Simulation summary

GGA-PBE run on Pd [Fm-3m], -1.2% uniaxial strain along [001] finished: volume = 15.4 Å³ per atom; vs experiment: unstrained Pd (Fm-3m): volume = 14.71 Å³/atom (diffraction)
HSE run on Tl4I3Br [Im-3m] finished: computed least direct gap = 2.24 eV
HSE run on BaCa2Te3 [I4/mmm] finished: computed band gap = 2.20 eV
r²SCAN run on CaCo2NiB2 [Cmmm], non-spin-polarized finished: volume = 10.7 Å³ per atom
r²SCAN+rVV10 run on RhAsS [P213] finished: volume = 16.2 Å³ per atom
r²SCAN run on LiV3Os4 [Im-3m] finished: magnetic moment = 0.00 μB per atom
r²SCAN+D3 run on barium pernitride [P4_2/mnm] finished: volume = 19.7 Å³ per atom; vs experiment: BaN2 (C2/c): volume = 18.37 Å³/atom (295 K, diffraction)
r²SCAN+rVV10 run on RuPo2 [C2/m] finished: magnetic moment = 0.00 μB per atom